Task: estimate the r2SCAN+rVV10 result for RuPo2 (P31m).
Answer: cell volume per atom 27 Å3/atom

Q: What does r2SCAN+rVV10 give for orthorhombic UTlS₃ (Pnma)?
A: The cell volume per atom is 27 Å3/atom.

Q: What does DFT (r2SCAN) give for tetragonal MoTiNb (I4mm)?
A: The cell volume per atom is 17 Å3/atom.

Q: What does optB88-vdW give for hexagonal Be (P6₃/mmc) (-2.4% uniaxial strain parallel to [0001])?
A: The cell volume per atom is 8 Å3/atom.
Experiment gives unstrained Be (P63/mmc) a volume of 8.11 Å³/atom (diffraction).

Task: estimate the r2SCAN+rVV10 result for orthorhombic BaGe₅ (Imma).
Answer: cell volume per atom 23 Å3/atom
As measured, it has a volume of 23.24 Å³/atom (293 K, diffraction).

Q: What does r2SCAN+rVV10 give for cubic ordered Hg₀.₂₅Cd₀.₇₅Te (P4̄3m)?
A: The cell volume per atom is 35 Å3/atom.

Task: estimate the r2SCAN+rVV10 result for orthorhombic FeAg₂Cl₄ (Cmmm).
Answer: cell volume per atom 23 Å3/atom

Q: What does r2SCAN+rVV10 give for monoclinic BC₂N (Pm)?
A: The cell volume per atom is 9 Å3/atom.

Q: What does DFT (r2SCAN) give for HfH (P42/mmc)?
A: The cell volume per atom is 12 Å3/atom.

Task: estimate the DFT (r2SCAN) result for monoclinic In₂Pb₃Se₆ (C2/m).
Answer: cell volume per atom 28 Å3/atom

Task: estimate the r2SCAN+D4 result for monoclinic SiHI₂F (P2₁/m).
Answer: cell volume per atom 30 Å3/atom

Task: estimate the SevenNet-l3i5 (machine-learned potential) result for monoclinic ordered Sn₀.₂₅Si₀.₂₅Ge₀.₅O₂ (P2).
Answer: cell volume per atom 10 Å3/atom